Computed values

crystal & symmetry & theory & volume [Å³/atom] & measured \\
\hline
tetragonal SrAcBi6 & P4/mmm, No. 123 & r²SCAN+rVV10 & 32.0 & - \\
triclinic C11H20N2O3 & P1, No. 1 & r²SCAN+rVV10 & 8.1 & volume 8.64 Å³/atom (298 K, diffraction) \\
tetragonal Hf3Ni2Cu & P4/mmm, No. 123 & DFT-r2SCAN & 16.1 & - \\
cubic Cs4PbU3O12 & Im-3m, No. 229 & DFT-r2SCAN & 17.7 & - \\